compound  symmetry  method  average volume per atom [Å^3/atom]  experiment
Cd2HgO3  No. 9  r²SCAN+D3(BJ)  13.9  -
cubic Hf3N4  -  PBEsol  10.4  volume 10.75 Å³/atom (diffraction)